Calculated properties

Q: What does r²SCAN give for Fe2GaGeN4 (space group I-4)?
A: The largest atomic moment is 3.44 μB, the magnetisation is 0.11 T, the size of the spin polarisation at Fermi level is 18 % and the lead of parallel spins over the best other order is -246.9 meV per magnetic atom.

Q: What does r²SCAN give for La2MgRhO6 (space group P2_1/c) (remark: the magnetic order is undecided)?
A: The largest atomic moment is 0.51 μB, the magnetisation is 0.09 T and the lead of parallel spins over the best other order is 3 meV per magnetic atom.

Q: What does PBE+U give for CoMn2F6 (space group C2/m) (remark: the magnetic order is undecided)?
A: The largest atomic moment is 4.27 μB, the magnetisation is 0.64 T and the lead of parallel spins over the best other order is -14 meV per magnetic atom.

Q: What does HSE give for NaCrH4 (space group P2_1)?
A: The largest atomic moment is 2.16 μB, the magnetisation is 0.00 T and the lead of parallel spins over the best other order is -100 meV per magnetic atom.

Q: What does r²SCAN give for Fe2IrTcO8 (space group Cmm2)?
A: The largest atomic moment is 3.71 μB, the magnetisation is 0.00 T, the size of the spin polarisation at Fermi level is 90 % and the lead of parallel spins over the best other order is -111.5 meV per magnetic atom.

Task: estimate the r2SCAN+rVV10 result for CoTaTe2 (space group P2_1/c).
Answer: largest atomic moment 1.05 μB, magnetisation 0.00 T, size of the spin polarisation at Fermi level 0.0 % and lead of parallel spins over the best other order -21 meV per magnetic atom

When Ca2RuO4 (Pbca) is measured, the ordered moment is 1.3 μB (for Ru, by neutron diffraction, on a powder).
Q: What does r²SCAN give for Ca2RuO4 (space group Cmce) (remark: the magnetic order is undecided)?
A: The largest atomic moment is 1.10 μB, the magnetisation is 0.27 T, the size of the spin polarisation at Fermi level is 100 % and the lead of parallel spins over the best other order is 1 meV per magnetic atom.

Task: estimate the r²SCAN result for Mn3Ru3BAs2 (space group P-62m).
Answer: largest atomic moment 3.29 μB, magnetisation 0.00 T, size of the spin polarisation at Fermi level 0.0 % and lead of parallel spins over the best other order -10 meV per magnetic atom